Calculated properties

LiSiBO4 (I-4, #82) | r²SCAN | volume: 9.4 A^3/atom [lab value: volume = 9.29 Å³/atom (diffraction)]
Sr2TeCl2 (P-3m1, #164) | r²SCAN | volume: 32.2 A^3/atom
KLiBe2As2 (P-3m1) | r²SCAN | volume: 18.9 A^3/atom
MnRbCl4 (R-3, #148) | HSE | volume: 29.9 A^3/atom
TiSiO4 (Cmmm) | GGA-PBE | volume: 9.4 A^3/atom
Y2LuO4I (Amm2, #38) | HSE | volume: 17.4 A^3/atom
Cs2WO4 (Pnma) | HSEsol | volume: 22.9 A^3/atom
Li2TiN2 (P42/nnm) | HSE | volume: 9.5 A^3/atom